Simulation summary

Formula	Symmetry	System	Theory	Remark	Result	measured
Tb2FeGa8	P4/mmm	(101) surface, ending in Ga over Tb	DFT-r2SCAN	-	workfunction 3.59 eV	-
V8Ga41	R-3	-	DFT-r2SCAN	-	average volume per atom 16.7 Å³/atom	volume 17.03 Å³/atom (diffraction)
Ca3CuAg2	P4/mmm	-	DFT-HSE06	-	lowest optical phonon frequency at Γ (imaginary shown as negative) 54.15 cm⁻¹	-
calcium magnesium orthosilicate (CaMgSiO4)	Pnma	-	DFT-r2SCAN	-	average volume per atom 11.3 Å³/atom	volume 12.20 Å³/atom (diffraction)
CsCrSb2S7	C2	parallel spins	DFT-r2SCAN	doubtful: the cell isn't fully relaxed	average volume per atom 30.5 Å³/atom	-
Ac2Ir5B4 (actinium iridium boride)	Fmmm	-	DFT-r2SCAN	-	unscreened intraband plasma energy 2.80 eV; minimum unscreened ħω_p over polarizations 1.64 eV; lowest plasmon energy 14.63 eV; total solar absorptance of an opaque surface 50 %; daylight transmission at 10 nm thickness 23 %; width of the hyperbolic region 0.12 eV	-
EuIn2Pb	P4/mmm	-	DFT-r2SCAN	-	average volume per atom 27.4 Å³/atom	-
Rb2Ac2PaSe6	C2/m	-	r2SCAN+rVV10	-	E_hull 57 meV per atom; atomisation energy per atom 4.89 eV atom⁻¹; mass density 5.38 g/cc; spin-orbit-corrected formation energy per atom -1.937 eV atom⁻¹	-
SrIn2UBr8 (strontium indium uranium bromide)	P-1	-	DFT-HSE06	-	maximum absolute site-projected moment within U spheres 1.94 Bohr magnetons	-
Mn2VO4	C2/m	on the lattice of Zn2VO4	MACE-MPA-0 (machine-learned potential)	-	lowest optical phonon frequency at Γ (imaginary shown as negative) 79.51 cm⁻¹	-
intermetallic Cu5Ir	Cmmm	-	DFT-PBEsol	-	DOS near E_F (about ±0.2 eV) 0.532 states/eV per atom	-
La3Mg3Al8	Immm	-	DFT-r2SCAN	-	worst-axis resistivity scaling figure of merit ρ_0 × λ 50.2 ×10⁻¹⁶ Ω m²	-
ordered Mg0.4Cd0.6S0.8Se0.2	Imm2	+1.5% equibiaxial strain in (001), other strain components zero	DFT-r2SCAN	-	static k value 8.3	-
Ba3Ta2O8 (barium tantalum oxide)	R-3m	hole-type charge carriers	HSE06 + spin-orbit coupling	-	S at carrier concentration 1e+18 cm⁻³ and T = 300 K 781 uV/K; S at carrier concentration 1e+19 cm⁻³ and T = 300 K 582 uV/K; S at carrier concentration 1e+20 cm⁻³ and T = 300 K 384 uV/K; S at carrier concentration 1e+21 cm⁻³ and T = 300 K 189 uV/K	-
FeTiNbO6 (iron titanium niobium oxide)	P4_2nm	-	r2SCAN+U	-	per-atom electron population of the occupied Fe(3d) states 5.6; Fe 3d-band center vs. VBM (occupied states) -5.88 eV; per-atom electron population of the occupied Ti(3d) states 1.8; Ti 3d-band center vs. VBM (occupied states) -3.53 eV; per-atom electron population of the occupied Nb(4d) states 2.4; Nb 4d-band center vs. VBM (occupied states) -4.09 eV	-
LaPdGaN (lanthanum palladium gallium nitride)	P4/nmm	-	DFT-r2SCAN	-	shortest Ga–N distance 1.95 Å; shortest La–N distance 2.36 Å; shortest Pd–Ga distance 2.49 Å	-